CoRuAs4 in P2/m by r2SCAN meta-GGA → C44 79.3 GPa, C55 145 GPa, C66 140 GPa, C15 -10.8 GPa, C25 -0.5 GPa, C35 11.6 GPa
MgB4O7 in P6122, gap: HSE06, wavelength: 150, thickness: 500 by an independent-particle absorption spectrum (r²SCAN+rVV10, shifted to HSE06's gap) → calculated absorption onset relative to the band gap 0.56 eV, refractive index at 150 nm 1.85, birefringence value (Δn) at λ = 150 nm 0.009
In$_2$CoSc in Cmcm by r2SCAN meta-GGA → abs(C$_Q$) for Co 47.4 MHz, highest nuclear quadrupole resonance frequency of cobalt 10.0 MHz, EFG tensor eigenvalue V$_{zz}$ for In -11.4 ×10²¹ V/m², asymmetry parameter η of the In EFG tensor 0.27, abs(C$_Q$) for In 212 MHz, highest nuclear quadrupole resonance frequency of indium 35.1 MHz
6H-SiC(0001)/HfNi$_2$Si$_2$ interface by r²SCAN with HSE06 band edges (remark: this method failed its lab check) → Φ$_{Bn}$ 1.69 eV, Φ$_{Bp}$ 1.22 eV
Au$_2$WTi$_3$ in P4/mmm by HISS (remark: doubtful) → total magnetic moment per atom 0.22 μB/atom
Ga$_2$Sr$_5$N$_4$ in Cmce by r2SCAN meta-GGA (remark: without LO-TO splitting) → top zone-centre optical mode 531 1/cm
C$_3$H$_3$Br$_2$Cu$_2$N$_3$ in P6$_3$mc by r²SCAN+rVV10 → H 1s orbital occupancy per atom 0.6, centre of gravity of the occupied H 1s states with respect to the top of the valence band -8.07 eV, Br 4p orbital occupancy per atom 5.6, centre of gravity of the occupied Br 4p states with respect to the top of the valence band -3.45 eV
Cu3Ni2RhO6 in C2/m by r²SCAN+U → volume magnetization μ$_{0M}$ 0.18 T, spin polarisation at the Fermi level 100 %
Zn$_4$AuSc$_5$ in P4/mmm by r2SCAN meta-GGA → Re ε$_r$ at 633 nm wavelength 0.18, ε″(633 nm) 15
diamond cubic Si, (100) slab, Si termination above Si, from the bulk band edges by r2SCAN meta-GGA → conduction band minimum below the vacuum level 4.37 eV; vs observed: surface electron affinity = 3.83 eV ((100) face, angle-resolved UPS)
ZrInCuSe$_2$S in Cmcm by r²SCAN with spin–orbit coupling (remark: The undoped crystal's own electrons and holes change the coefficient by 10 μV/K or more up to 10¹⁸ per cm³ at 600 K and up to 10¹⁹ at 900 K, and the second set's often at heavier doping and lower temperature too. Those values hang on the gap, and on giving electrons and holes the same relaxation time. r2SCAN usually makes a gap too narrow. HSE06 gives these bands a gap of 0.79 eV) → Seebeck coefficient at zero doping and T = 300 K 218 μV/K, Seebeck coefficient at zero doping and T = 600 K 54 μV/K
amorphous Si4O5N2, B on Si's site by HSE06 hybrid DFT (remark: this method failed its lab check in oxides; a learned potential made the glass; HSE06 spreads holes too much in silica; the carrier often lies away from the defect) → standard deviation of the (0/-1) charge transition level above the VBM across sites 0.50 eV
FeMnB in C2/m, double counting: fixed, kelvin: 600 by r²SCAN+DMFT at 600 K with a fixed double counting → percentage of magnetic-ion-derived states at the poorer edge of the DMFT gap E$_g$, reported as 0 if E$_g$ is zero or set by a wide band 0.00 %
CdPb$_3$SeTe$_3$ in Cm, (010) slab, thickness t = 8.8 Å by HSE06 hybrid DFT → calculated electronic band gap 1.49 eV
LaTi2NiPd in I4mm by r2SCAN meta-GGA → min. optical phonon freq. at Γ (imag. as negative) 107.2 1/cm
Ge–Si$_{1-x}$Ge$_x$ (x = 0.375) heterointerface (substrate: Ge(001)) by HSE06 with spin–orbit coupling → E$_c$(Si$_{0.625}$Ge$_{0.375}$) - E$_c$(Ge) -0.459 eV, E$_v$(Ge) - E$_v$(Si$_{0.625}$Ge$_{0.375}$) 0.346 eV, calculated band gap E$_g$ of Ge 0.716 eV, calculated band gap E$_g$ of Si$_{0.625}$Ge$_{0.375}$ 0.602 eV
Heusler Rh2CuSn in Fm-3m by AM05 → unit-cell parameter a 6.118 Å; vs observed: a = 6.146 Å (diffraction)
ZrIn$_3$Sc$_3$Se$_8$ in R$\bar{3}$m, Sc vacancy defect, at the allowed chemical potentials that minimize its formation energy by r²SCAN+rVV10 with HSE06 band edges (remark: further charges may be stable) → E$_f$(q = 0, E$_F$ = E$_{VBM}$) 1.10 eV, E$_f$(q = -1, E$_F$ = E$_{VBM}$) 1.10 eV, E$_f$(q = -2, E$_F$ = E$_{VBM}$) 1.12 eV, E$_f$(q = -3, E$_F$ = E$_{VBM}$) 1.15 eV
PuY$_2$Na$_3$Se$_6$ in C2/m by HSE06 hybrid DFT → calculated smallest direct gap 2.56 eV
V$_2$Mg$_2$O$_7$ in C2/m, (100) plane strained biaxially by -1.5% by r2SCAN meta-GGA → min. optical phonon freq. at Γ (imag. as negative) 57.92 1/cm, mean high-frequency relative permittivity 4.021, long-wavelength index of refraction (isotropic average) 2.005
tetragonal SnO, vacancy-mediated S diffusion on the O sublattice, net charge 0 by r2SCAN meta-GGA (remark: The lowest form's or the saddle's largest moves, in the smaller cell and then in HSE06, add up to over 0.8 Å, so HSE06's value is less sure) → (0 0 1) in-plane migration barrier 1.34 eV, highest solute-jump saddle-point energy E$_{sp}$ 0.84 eV, upper-bound migration barrier for 3D percolation 2.77 eV
Zn$_2$AuAg in P4/mmm by r2SCAN meta-GGA → optical reflectivity R at 450 nm 72 %, optical reflectivity R at 550 nm 70 %, optical reflectivity R at 633 nm 74 %, optical reflectivity R at 650 nm 75 %
BeNiSi in Pnma by r2SCAN meta-GGA → total magnetic moment per atom 0.00 μB/atom
CsSb$_2$Br$_7$ in P$\bar{1}$ by r²SCAN+rVV10 → effective electron mass at 27° to the [11$\bar{1}$] direction 1.3 m_0, effective electron mass at 10° to the [101] direction 2.5 m_0, electron effective mass at 13° from the normal to the ac plane 4.9 m_0
Ag$_2$CaSiSe$_4$ in I222, Ag vacancy defect, at the allowed chemical potentials that minimize its formation energy by r²SCAN+rVV10 with HSE06 band edges (remark: Its formation energy is below zero at every Fermi level, so either the crystal takes up this defect in bulk, or a competing phase that would limit it isn't listed) → ΔH$_f$ (E$_F$ = E$_{VBM}$ + E$_g$/2) -1.08 eV
GaPtHo in Pnma by r2SCAN meta-GGA → shear modulus μ 35.2 GPa, Young modulus 96.6 GPa, Poisson's ratio ν 0.37, crystallographic density D$_x$ 12.5 g/cm^3, bulk modulus B 125 GPa, universal anisotropy index A^U 1.1
beta-Ta$_2$H by r2SCAN meta-GGA → electrical resistivity at 300 K 12.0 μΩ·cm
AgPd$_4$Ca$_5$ in P4/mmm by r2SCAN meta-GGA → Ca–Pd nearest-neighbor distance 3.02 Å, Ca–Ag nearest-neighbor distance 3.20 Å
Tl$_2$CsSF in P2$_1$/m by r²SCAN+rVV10 → Tl–F nearest-neighbor distance 2.34 Å, Cs–F nearest-neighbor distance 2.82 Å, Tl–S nearest-neighbor distance 2.87 Å
CaCu3Ru4O12 in Im-3 by r2SCAN meta-GGA → volume magnetization μ$_{0M}$ 0.29 T, spin polarisation at the Fermi level -100 %
Zr3Al4C6 in R-3m, at 600 K by r2SCAN meta-GGA (remark: metallic, and in good metals electrons carry most of the heat; by r2SCAN, their part is 20 W/(m K) at 300 K; the lattice part leaves out scattering by electrons, so may be too high) → phononic part of the thermal conductivity 10 W/(m K), isotopically pure lattice thermal conductivity 11 W/(m K), lattice thermal conductivity κ$_L$ for 100 nm grains 8.2 W/(m K), lattice thermal diffusivity 3.4 mm²/s, isochoric volumetric heat capacity 3.08 MJ/(m³ K), C$_v$-weighted anharmonic phonon linewidth as % of frequency 1.6
Sn$_5$Ca$_3$ in Cmcm, (111) slab by r2SCAN meta-GGA → E$_{surf}$ 0.50 J/m2